According to r²SCANh, NbZrO3N (space group P21) has a total magnetic moment per atom of 0.00 μB per atom. According to r²SCAN+rVV10, Fe4K2O7 (space group P-31m) has a total magnetic moment per atom of 0.00 μB per atom. According to r2SCAN meta-GGA, RuMn6Ge (space group Fm-3m) (remark: the magnetic order is undecided) has a total magnetic moment per atom of 0.81 μB per atom. According to r²SCAN+U, OsFeO4 (space group P2/c) has a total magnetic moment per atom of 0.00 μB per atom. At the optB86b-vdW level, PbIF (lead fluoroiodide) (space group P4/nmm) shows a total magnetic moment per atom of 0.00 μB per atom. At the r2SCAN meta-GGA level, NbTbBa2O6 (space group I4/m) (remark: 4f moments left out) shows a total magnetic moment per atom of 0.00 μB per atom. According to r²SCAN+rVV10, Na5LiB2P4 (space group P-1) has a total magnetic moment per atom of 0.00 μB per atom. At the r2SCAN meta-GGA level, ZrOS (space group P213) shows a total magnetic moment per atom of 0.00 μB per atom. At the r²SCAN+rVV10 level, Laves phase Bi2K shows a total magnetic moment per atom of 0.00 μB per atom. According to DFT (PBE), SbBO3 (space group P213) has a total magnetic moment per atom of 0.00 μB per atom. According to DFT (PBEsol), LaScNi4 (space group F-43m) has a total magnetic moment per atom of 0.00 μB per atom. According to r2SCAN meta-GGA, Cs2GeF6 (space group Fm-3m) has a total magnetic moment per atom of 0.00 μB per atom. According to DFT (PBE), Na3YBr6 (sodium yttrium bromide) (space group C2/m) has a total magnetic moment per atom of 0.00 μB per atom. According to vdW-DF-C09, V3Co (space group Pm-3n) (on the lattice of V3Rh) has a total magnetic moment per atom of 0.00 μB per atom. According to r2SCAN meta-GGA, WTa2CAs (space group Cmcm) has a total magnetic moment per atom of 0.00 μB per atom. At the r2SCAN meta-GGA level, L10 iron platinum (space group P4/mmm) shows a total magnetic moment per atom of 1.78 μB per atom. In experiments on FePt (P4/mmm), the net moment is 1.7 μB/atom. At the r²SCAN+rVV10 level, Cu2Ba3LiP3 (space group P-62m) shows a total magnetic moment per atom of 0.00 μB per atom. At the r²SCAN+rVV10 level, GaNiTiLi (space group F-43m) shows a total magnetic moment per atom of 0.00 μB per atom. At the r2SCAN meta-GGA level, AlAuHf (space group P63mc) shows a total magnetic moment per atom of 0.00 μB per atom. At the r²SCAN+U level, Sn2MnF6 (space group Pnnm) (remark: the magnetic order is undecided) shows a total magnetic moment per atom of 0.00 μB per atom. According to r²SCANh, ReLi5O6 (space group C2/m) has a total magnetic moment per atom of 0.00 μB per atom. At the r2SCAN meta-GGA level, thiospinel Zr2CuS4 shows a total magnetic moment per atom of 0.00 μB per atom. At the DFT (PBEsol) level, Co2BaP2 (space group I4/mmm) (remark: the magnetic order is undecided) shows a total magnetic moment per atom of 0.10 μB per atom. At the r2SCAN meta-GGA level, alpha-Mg2P2O7 (space group P21/c) shows a total magnetic moment per atom of 0.00 μB per atom.